triclinic PbCs2O2 in P-1 by r2SCAN+rVV10 → isochoric molar heat capacity at 50 K 58.0 J/(mol K), isochoric molar heat capacity at 100 K 83.5 J/(mol K), isochoric molar heat capacity at 200 K 106.0 J/(mol K), isochoric molar heat capacity at 298 K 115.0 J/(mol K), isochoric molar heat capacity at 600 K 122.0 J/(mol K), isochoric molar heat capacity at 1000 K 123.5 J/(mol K)
monoclinic strontium molybdate (SrMoO4) in P2_1/c by r²SCAN → isochoric molar heat capacity at 50 K 31.8 J/(mol K), isochoric molar heat capacity at 100 K 64.8 J/(mol K), isochoric molar heat capacity at 200 K 97.8 J/(mol K), isochoric molar heat capacity at 298 K 114.6 J/(mol K), isochoric molar heat capacity at 600 K 136.8 J/(mol K), isochoric molar heat capacity at 1000 K 144.6 J/(mol K) [experiment: SrMoO4 (I41/a): heat capacity = 116.2 J/(mol K) (300 K)]
Sr2ZnBiSb in Cmc21 by r2SCAN+rVV10 → isochoric molar heat capacity at 50 K 66.5 J/(mol K), isochoric molar heat capacity at 100 K 103.5 J/(mol K), isochoric molar heat capacity at 200 K 118.5 J/(mol K), isochoric molar heat capacity at 298 K 122.0 J/(mol K), isochoric molar heat capacity at 600 K 124.0 J/(mol K), isochoric molar heat capacity at 1000 K 124.5 J/(mol K)
triclinic CrAlLa3Se7 in P1 by r2SCAN+rVV10 → isochoric molar heat capacity at 50 K 115 J/(mol K), isochoric molar heat capacity at 100 K 211 J/(mol K), isochoric molar heat capacity at 200 K 269 J/(mol K), isochoric molar heat capacity at 298 K 284 J/(mol K), isochoric molar heat capacity at 600 K 295 J/(mol K), isochoric molar heat capacity at 1000 K 298 J/(mol K)
Ba2BN2F in Pnma by r²SCAN → isochoric molar heat capacity at 50 K 37.2 J/(mol K), isochoric molar heat capacity at 100 K 75.6 J/(mol K), isochoric molar heat capacity at 200 K 106.8 J/(mol K), isochoric molar heat capacity at 298 K 119.4 J/(mol K), isochoric molar heat capacity at 600 K 136.2 J/(mol K), isochoric molar heat capacity at 1000 K 143.4 J/(mol K)
tetragonal Ni2YGe2 in I4/mmm by r²SCAN → isochoric molar heat capacity at 50 K 35.0 J/(mol K), isochoric molar heat capacity at 100 K 78.0 J/(mol K), isochoric molar heat capacity at 200 K 109.0 J/(mol K), isochoric molar heat capacity at 298 K 117.0 J/(mol K), isochoric molar heat capacity at 600 K 123.0 J/(mol K), isochoric molar heat capacity at 1000 K 124.0 J/(mol K)
CaY2Se4 in Imma by r2SCAN+rVV10 → isochoric molar heat capacity at 50 K 58.1 J/(mol K), isochoric molar heat capacity at 100 K 122.5 J/(mol K), isochoric molar heat capacity at 200 K 158.2 J/(mol K), isochoric molar heat capacity at 298 K 167.3 J/(mol K), isochoric molar heat capacity at 600 K 172.9 J/(mol K), isochoric molar heat capacity at 1000 K 173.6 J/(mol K)
tetragonal Mg2SrBaSi2 in P4mm by r²SCAN → isochoric molar heat capacity at 50 K 42.0 J/(mol K), isochoric molar heat capacity at 100 K 91.2 J/(mol K), isochoric molar heat capacity at 200 K 129.6 J/(mol K), isochoric molar heat capacity at 298 K 139.8 J/(mol K), isochoric molar heat capacity at 600 K 147.0 J/(mol K), isochoric molar heat capacity at 1000 K 148.8 J/(mol K)
LaZnPO in P4/nmm by r²SCAN → isochoric molar heat capacity at 50 K 23.2 J/(mol K), isochoric molar heat capacity at 100 K 51.6 J/(mol K), isochoric molar heat capacity at 200 K 79.2 J/(mol K), isochoric molar heat capacity at 298 K 89.2 J/(mol K), isochoric molar heat capacity at 600 K 96.8 J/(mol K), isochoric molar heat capacity at 1000 K 98.8 J/(mol K)
monoclinic In2ZnTeS3 in P2/m by r2SCAN+rVV10 → isochoric molar heat capacity at 50 K 56.7 J/(mol K), isochoric molar heat capacity at 100 K 107.8 J/(mol K), isochoric molar heat capacity at 200 K 149.8 J/(mol K), isochoric molar heat capacity at 298 K 162.4 J/(mol K), isochoric molar heat capacity at 600 K 171.5 J/(mol K), isochoric molar heat capacity at 1000 K 173.6 J/(mol K)
Ho2SiO4Se in Pbcm by r²SCAN → isochoric molar heat capacity at 50 K 33.6 J/(mol K), isochoric molar heat capacity at 100 K 75.2 J/(mol K), isochoric molar heat capacity at 200 K 124.0 J/(mol K), isochoric molar heat capacity at 298 K 150.4 J/(mol K), isochoric molar heat capacity at 600 K 182.4 J/(mol K), isochoric molar heat capacity at 1000 K 192.8 J/(mol K)
praseodymium stannate pyrochlore (Pr2Sn2O7) by r²SCAN → isochoric molar heat capacity at 50 K 34 J/(mol K), isochoric molar heat capacity at 100 K 92 J/(mol K), isochoric molar heat capacity at 200 K 174 J/(mol K), isochoric molar heat capacity at 298 K 216 J/(mol K), isochoric molar heat capacity at 600 K 256 J/(mol K), isochoric molar heat capacity at 1000 K 267 J/(mol K)
scheelite-type silver pertechnetate (AgTcO4) by r²SCAN → isochoric molar heat capacity at 50 K 38.4 J/(mol K), isochoric molar heat capacity at 100 K 67.8 J/(mol K), isochoric molar heat capacity at 200 K 99.0 J/(mol K), isochoric molar heat capacity at 298 K 115.2 J/(mol K), isochoric molar heat capacity at 600 K 136.8 J/(mol K), isochoric molar heat capacity at 1000 K 144.6 J/(mol K)
orthorhombic CaSr3Se4 in Cmmm by r2SCAN+rVV10 → isochoric molar heat capacity at 50 K 77.6 J/(mol K), isochoric molar heat capacity at 100 K 150.4 J/(mol K), isochoric molar heat capacity at 200 K 184.8 J/(mol K), isochoric molar heat capacity at 298 K 192.8 J/(mol K), isochoric molar heat capacity at 600 K 197.6 J/(mol K), isochoric molar heat capacity at 1000 K 199.2 J/(mol K)
SnP2O7 in P-1 by r²SCAN → isochoric molar heat capacity at 50 K 22 J/(mol K), isochoric molar heat capacity at 100 K 61 J/(mol K), isochoric molar heat capacity at 200 K 119 J/(mol K), isochoric molar heat capacity at 298 K 156 J/(mol K), isochoric molar heat capacity at 600 K 211 J/(mol K), isochoric molar heat capacity at 1000 K 233 J/(mol K)
FeAl2 in Fddd by r²SCAN → isochoric molar heat capacity at 50 K 6.0 J/(mol K), isochoric molar heat capacity at 100 K 26.4 J/(mol K), isochoric molar heat capacity at 200 K 53.7 J/(mol K), isochoric molar heat capacity at 298 K 63.9 J/(mol K), isochoric molar heat capacity at 600 K 71.7 J/(mol K), isochoric molar heat capacity at 1000 K 73.8 J/(mol K)
orthorhombic rubidium metatitanate (Rb2TiO3) in Cmce by r²SCAN → isochoric molar heat capacity at 50 K 46.2 J/(mol K), isochoric molar heat capacity at 100 K 79.2 J/(mol K), isochoric molar heat capacity at 200 K 109.2 J/(mol K), isochoric molar heat capacity at 298 K 124.2 J/(mol K), isochoric molar heat capacity at 600 K 141.0 J/(mol K), isochoric molar heat capacity at 1000 K 146.4 J/(mol K)
tetragonal AgI in P4/nmm by r2SCAN+rVV10 → isochoric molar heat capacity at 50 K 34.4 J/(mol K), isochoric molar heat capacity at 100 K 44.8 J/(mol K), isochoric molar heat capacity at 200 K 48.4 J/(mol K), isochoric molar heat capacity at 298 K 49.2 J/(mol K), isochoric molar heat capacity at 600 K 49.8 J/(mol K), isochoric molar heat capacity at 1000 K 49.8 J/(mol K) [experiment: AgI (phase not stated): heat capacity = 54.43 J/(mol K) (298 K)]
GaSiAsS in P3m1 by r2SCAN+rVV10 → isochoric molar heat capacity at 50 K 21.6 J/(mol K), isochoric molar heat capacity at 100 K 47.2 J/(mol K), isochoric molar heat capacity at 200 K 76.4 J/(mol K), isochoric molar heat capacity at 298 K 87.6 J/(mol K), isochoric molar heat capacity at 600 K 96.4 J/(mol K), isochoric molar heat capacity at 1000 K 98.4 J/(mol K)
WMoSe3S in P3m1 by r2SCAN+rVV10 → isochoric molar heat capacity at 50 K 27.0 J/(mol K), isochoric molar heat capacity at 100 K 73.2 J/(mol K), isochoric molar heat capacity at 200 K 120.0 J/(mol K), isochoric molar heat capacity at 298 K 134.4 J/(mol K), isochoric molar heat capacity at 600 K 145.8 J/(mol K), isochoric molar heat capacity at 1000 K 148.2 J/(mol K)
monoclinic lead selenate (PbSeO4) by r²SCAN → isochoric molar heat capacity at 50 K 39.6 J/(mol K), isochoric molar heat capacity at 100 K 67.2 J/(mol K), isochoric molar heat capacity at 200 K 97.2 J/(mol K), isochoric molar heat capacity at 298 K 114.6 J/(mol K), isochoric molar heat capacity at 600 K 137.4 J/(mol K), isochoric molar heat capacity at 1000 K 144.6 J/(mol K) [experiment: heat capacity = 104 J/(mol K) (298.15 K)]
triclinic MnCu6La4S10 in P-1 by r²SCAN → isochoric molar heat capacity at 50 K 166 J/(mol K), isochoric molar heat capacity at 100 K 330 J/(mol K), isochoric molar heat capacity at 200 K 454 J/(mol K), isochoric molar heat capacity at 298 K 489 J/(mol K), isochoric molar heat capacity at 600 K 514 J/(mol K), isochoric molar heat capacity at 1000 K 521 J/(mol K)
AuCd-type IrMo by r²SCAN → isochoric molar heat capacity at 50 K 11.6 J/(mol K), isochoric molar heat capacity at 100 K 31.6 J/(mol K), isochoric molar heat capacity at 200 K 44.0 J/(mol K), isochoric molar heat capacity at 298 K 47.2 J/(mol K), isochoric molar heat capacity at 600 K 49.2 J/(mol K), isochoric molar heat capacity at 1000 K 49.6 J/(mol K)
triclinic GdNaCl4 in P-1 by r2SCAN+rVV10 → isochoric molar heat capacity at 50 K 51.6 J/(mol K), isochoric molar heat capacity at 100 K 102.0 J/(mol K), isochoric molar heat capacity at 200 K 133.8 J/(mol K), isochoric molar heat capacity at 298 K 142.2 J/(mol K), isochoric molar heat capacity at 600 K 147.6 J/(mol K), isochoric molar heat capacity at 1000 K 148.8 J/(mol K)
trigonal Ru2MgBa3O9 in P-3m1 by r²SCAN → isochoric molar heat capacity at 50 K 50 J/(mol K), isochoric molar heat capacity at 100 K 134 J/(mol K), isochoric molar heat capacity at 200 K 248 J/(mol K), isochoric molar heat capacity at 298 K 302 J/(mol K), isochoric molar heat capacity at 600 K 352 J/(mol K), isochoric molar heat capacity at 1000 K 366 J/(mol K)
SrLaON in Pmma by r²SCAN → isochoric molar heat capacity at 50 K 21.2 J/(mol K), isochoric molar heat capacity at 100 K 49.2 J/(mol K), isochoric molar heat capacity at 200 K 78.0 J/(mol K), isochoric molar heat capacity at 298 K 88.4 J/(mol K), isochoric molar heat capacity at 600 K 96.8 J/(mol K), isochoric molar heat capacity at 1000 K 98.8 J/(mol K)
KH4C2PO6 in P21 by r²SCAN → isochoric molar heat capacity at 50 K 45 J/(mol K), isochoric molar heat capacity at 100 K 85 J/(mol K), isochoric molar heat capacity at 200 K 133 J/(mol K), isochoric molar heat capacity at 298 K 169 J/(mol K), isochoric molar heat capacity at 600 K 246 J/(mol K), isochoric molar heat capacity at 1000 K 294 J/(mol K)
NbVO4 in C2/m by r2SCAN+U → isochoric molar heat capacity at 50 K 10.2 J/(mol K), isochoric molar heat capacity at 100 K 39.6 J/(mol K), isochoric molar heat capacity at 200 K 87.0 J/(mol K), isochoric molar heat capacity at 298 K 111.6 J/(mol K), isochoric molar heat capacity at 600 K 137.4 J/(mol K), isochoric molar heat capacity at 1000 K 145.2 J/(mol K)
tetragonal MgNaAs in P4/nmm by r²SCAN → isochoric molar heat capacity at 50 K 22.5 J/(mol K), isochoric molar heat capacity at 100 K 47.1 J/(mol K), isochoric molar heat capacity at 200 K 65.1 J/(mol K), isochoric molar heat capacity at 298 K 70.2 J/(mol K), isochoric molar heat capacity at 600 K 73.5 J/(mol K), isochoric molar heat capacity at 1000 K 74.4 J/(mol K)
orthorhombic IrLaO3 in Pnma by r²SCAN → isochoric molar heat capacity at 50 K 20.5 J/(mol K), isochoric molar heat capacity at 100 K 47.5 J/(mol K), isochoric molar heat capacity at 200 K 83.0 J/(mol K), isochoric molar heat capacity at 298 K 100.5 J/(mol K), isochoric molar heat capacity at 600 K 117.5 J/(mol K), isochoric molar heat capacity at 1000 K 122.0 J/(mol K)
orthorhombic Sm4O4Se3 in Amm2 by r²SCAN → isochoric molar heat capacity at 50 K 69 J/(mol K), isochoric molar heat capacity at 100 K 141 J/(mol K), isochoric molar heat capacity at 200 K 211 J/(mol K), isochoric molar heat capacity at 298 K 240 J/(mol K), isochoric molar heat capacity at 600 K 265 J/(mol K), isochoric molar heat capacity at 1000 K 271 J/(mol K)
HfO2 in Pmn21 by r²SCAN → isochoric molar heat capacity at 50 K 8.4 J/(mol K), isochoric molar heat capacity at 100 K 22.8 J/(mol K), isochoric molar heat capacity at 200 K 44.1 J/(mol K), isochoric molar heat capacity at 298 K 56.4 J/(mol K), isochoric molar heat capacity at 600 K 69.0 J/(mol K), isochoric molar heat capacity at 1000 K 72.6 J/(mol K) [experiment: HfO2 (phase not stated): heat capacity = 60.25 J/(mol K) (298.15 K)]